DFT results

* Cu<sub>2</sub>ZnMn<sub>3</sub>O<sub>8</sub> (P4<sub>3</sub>32): r2SCAN+rVV10 maximum magnetic moment on an individual atom 2.61 μ_B, μ_0M_s 0.75 T, energy of the lowest non-ferromagnetic order relative to the ferromagnetic state 7 meV per magnetic atom
* Ruddlesden-Popper Sr<sub>3</sub>Fe<sub>2</sub>O<sub>6</sub>: r2SCAN maximum magnetic moment on an individual atom 3.57 μ_B, μ_0M_s 0.00 T, energy of the lowest non-ferromagnetic order relative to the ferromagnetic state -265 meV per magnetic atom
* NiCr2O7 (Cmcm): r2SCAN+U (remark: the magnetic order is undecided) maximum magnetic moment on an individual atom 1.68 μ_B, μ_0M_s 0.15 T, energy of the lowest non-ferromagnetic order relative to the ferromagnetic state 0.0 meV per magnetic atom
* PrEuTe2 (R-3m): r2SCAN+rVV10 (remark: 4f moments left out; the magnetic order is undecided) maximum magnetic moment on an individual atom 6.86 μ_B, μ_0M_s 0.61 T, magnitude of the spin polarisation P at the Fermi energy 6 %, energy of the lowest non-ferromagnetic order relative to the ferromagnetic state -1 meV per magnetic atom
* BaSrFe4O8 (P-31m): r2SCAN+U maximum magnetic moment on an individual atom 3.65 μ_B, μ_0M_s 0.00 T, energy of the lowest non-ferromagnetic order relative to the ferromagnetic state -322 meV per magnetic atom
* MnPtGe (Pnma): r2SCAN maximum magnetic moment on an individual atom 4.15 μ_B, μ_0M_s 0.00 T, magnitude of the spin polarisation P at the Fermi energy 0.00 %, energy of the lowest non-ferromagnetic order relative to the ferromagnetic state -50 meV per magnetic atom; vs lab value: MnPtGe (P-62c): saturation moment per atom 1.1 μB (powder, 1.8 K, SQUID magnetometry)
* Cu<sub>3</sub>NiO<sub>6</sub> (Cmmm): r2SCAN (remark: the magnetic order is undecided) maximum magnetic moment on an individual atom 0.95 μ_B, μ_0M_s 0.26 T, magnitude of the spin polarisation P at the Fermi energy 7 %, energy of the lowest non-ferromagnetic order relative to the ferromagnetic state -2 meV per magnetic atom
* NiMnS<sub>2</sub> (I-42d): r2SCAN+rVV10 maximum magnetic moment on an individual atom 3.92 μ_B, μ_0M_s 0.48 T, magnitude of the spin polarisation P at the Fermi energy 100 %
* Fe<sub>7</sub>B<sub>3</sub> (P6<sub>3</sub>mc): PBEsol maximum magnetic moment on an individual atom 1.75 μ_B, μ_0M_s 1.54 T, magnitude of the spin polarisation P at the Fermi energy 8 %, energy of the lowest non-ferromagnetic order relative to the ferromagnetic state 47 meV per magnetic atom
* AlVSeS<sub>3</sub> (P-1): r2SCAN+rVV10 maximum magnetic moment on an individual atom 1.41 μ_B, μ_0M_s 0.13 T
* SrY<sub>2</sub>NiO<sub>5</sub> (Immm): r2SCAN+U maximum magnetic moment on an individual atom 1.60 μ_B, μ_0M_s 0.00 T, energy of the lowest non-ferromagnetic order relative to the ferromagnetic state -62 meV per magnetic atom
* Mo<sub>2</sub>CoB<sub>2</sub> (P4/mbm): r2SCAN (remark: the magnetic order is undecided) maximum magnetic moment on an individual atom 1.23 μ_B, μ_0M_s 0.00 T, magnitude of the spin polarisation P at the Fermi energy 0.00 %, energy of the lowest non-ferromagnetic order relative to the ferromagnetic state -3 meV per magnetic atom